compound; symmetry; system; theory; thermodynamic driving force for aqueous decomposition at pH 1 and a potential of 0.6 V [eV atom⁻¹]; fraction of atoms, not counting oxygen and hydrogen, that pass into solution or the gas phase at pH 1 and a potential of 0.6 V [%]; volume of oxygen-bearing solid decomposition products relative to the original volume at 0.6 V and pH 1
PdCu2Be6; I41/amd; pH: 1; a Pourbaix diagram (r²SCAN+rVV10, with tabulated energies of ions and oxides); 3.49; 89; 0.0